First-principles data

PBEsol+DMFT predicts that MnP-type NiSi has an electronic heat capacity coefficient γ of 1.176 mJ/(mol K²). Measurements on it find a Sommerfeld coefficient of 1.73 mJ/(mol K²).
PBEsol+DMFT gives ordered Ba₀.₅Ca₀.₅Rh₂In in P2/m, monoclinic an electronic heat capacity coefficient γ of 9.120 mJ/(mol K²).
PBEsol+DMFT gives intermetallic V₈Pd in I4/mmm, tetragonal (at 3 GPa) an electronic heat capacity coefficient γ of 27.135 mJ/(mol K²).
PBEsol+DMFT predicts that Hf2VSSe5 in P3m1 (on the lattice of Hf2SnSSe5) has an electronic heat capacity coefficient γ of 60.876 mJ/(mol K²).